{"formula": "CuNi2Sn (D0_3, Fm-3m, Z = 4)", "source": "experimental", "cell volume V [Å³]": 209}
{"formula": "MgSO4 (Cmcm, Z = 4, 300 K, neutron powder diffraction)", "source": "experimental", "cell volume V [Å³]": 264.7}
{"formula": "KIO4 (scheelite, I41/a, 24 atoms per cell, 353 K, X-ray powder diffraction)", "source": "experimental", "cell volume V [Å³]": 417.7}
{"formula": "NaB6Cl6 (Pa-3, 104 atoms per cell, 295 K, diffraction)", "source": "experimental", "cell volume V [Å³]": 1980}
{"formula": "Pb2CCl2O3 (P4/mbm, 32 atoms per cell, diffraction)", "source": "experimental", "cell volume V [Å³]": 586.7}
{"formula": "Cd2Ta2O7 (cubic, romeite type, Fd-3m, Z = 8)", "source": "experimental", "cell volume V [Å³]": 1117}
{"formula": "LaSe (fcc, Fm-3m, Z = 4)", "source": "experimental", "cell volume V [Å³]": 223.3}
{"formula": "V3Rh (A15, Pm-3n, Z = 2, quenched from 1200 C, X-ray diffraction)", "source": "experimental", "cell volume V [Å³]": 108.3}
{"formula": "MnTe (P63/mmc, 4 atoms per cell, diffraction)", "source": "experimental", "cell volume V [Å³]": 100.8}
{"formula": "PtN2 (Pa-3, 12 atoms per cell, synchrotron X-ray diffraction)", "source": "experimental", "cell volume V [Å³]": 110.9}
{"formula": "AgAsS2 (C2/c, 96 atoms per cell, diffraction)", "source": "experimental", "cell volume V [Å³]": 1997}
{"formula": "ZrNi5 (F-43m, 24 atoms per cell)", "source": "experimental", "cell volume V [Å³]": 303.5}
{"formula": "Nb2Se (C2/m, 24 atoms per cell, diffraction)", "source": "experimental", "cell volume V [Å³]": 444.3}
{"formula": "Tl2Sn(AsS3)2 (P-3, Z = 1)", "source": "experimental", "cell volume V [Å³]": 276.8}
{"formula": "TlMnF3 (perovskite, Pm-3m, Z = 1)", "source": "experimental", "cell volume V [Å³]": 76.77}
{"formula": "CrSi2 (P6222, 9 atoms per cell, diffraction)", "source": "experimental", "cell volume V [Å³]": 107.5}
{"formula": "ZnFe2O4 (Fd-3m, 56 atoms per cell, polycrystal, XRD)", "source": "experimental", "cell volume V [Å³]": 604.4}
{"formula": "LaY (alloy, P63/mmc, Z = 2)", "source": "experimental", "cell volume V [Å³]": 139.7}
{"formula": "ZrFe2Zn20 (Fd-3m, Z = 8, polycrystal, powder X-ray diffraction)", "source": "experimental", "cell volume V [Å³]": 2709}
{"formula": "TiCr2 (Fd-3m, Z = 8)", "source": "experimental", "cell volume V [Å³]": 334.7}
{"formula": "BaCrSi4O10 (P4/ncc, 64 atoms per cell, diffraction)", "source": "experimental", "cell volume V [Å³]": 910.5}
{"formula": "K3VMo3H4O15 (C2/m, 104 atoms per cell, 293 K, diffraction)", "source": "experimental", "cell volume V [Å³]": 1361}
{"formula": "Ba3SrTa2O9 (P-3m1, Z = 1, powder)", "source": "experimental", "cell volume V [Å³]": 229}
{"formula": "BiIO (P4/nmm, 6 atoms per cell, powder, 295 K, X-ray diffraction)", "source": "experimental", "cell volume V [Å³]": 146.6}